DFT results

Crystal  Symmetry  expt.  Theory  Result
PbZrO₃  Imma  PbZrO3 (orthorhombic perovskite, Pbam): bulk modulus 154 GPa  r²SCAN  B_0 162 GPa
K₃Ce₂PaSe₆  C2/m  -  r2SCAN+rVV10  DOS at the Fermi level 0.52 per eV per atom
Ho(TeO3)Cl  Pnma  -  r2SCAN+rVV10  B_0 51 GPa
PrZr₂F₁₁  Ibam  volume 15.02 Å³/atom (293 K, diffraction)  r²SCAN  cell volume per atom 16 A^3/atom